First-principles data

tetragonal BaO₂ (space group I4/mmm) | an estimate of Ce³⁺'s light (r2SCAN+U ΔSCF and a learned potential's force constants) | predicted Stokes shift ΔS of the Ce³⁺ activator: 0.26 eV | estimated spectral width of each of the two luminescence bands of trivalent cerium at 300 K: 211 meV
YAl₃O₆ (space group C2/c) | an estimate of Ce³⁺'s light (r2SCAN+U ΔSCF and a learned potential's force constants) | predicted Stokes shift ΔS of the Ce³⁺ activator: 0.28 eV | estimated spectral width of each of the two luminescence bands of trivalent cerium at 300 K: 224 meV
K₂GdBr₅ (space group Pnma) | an estimate of Ce³⁺'s light (PBEsol ΔSCF and a learned potential's force constants) | predicted Stokes shift ΔS of the Ce³⁺ activator: 0.12 eV | estimated spectral width of each of the two luminescence bands of trivalent cerium at 300 K: 131 meV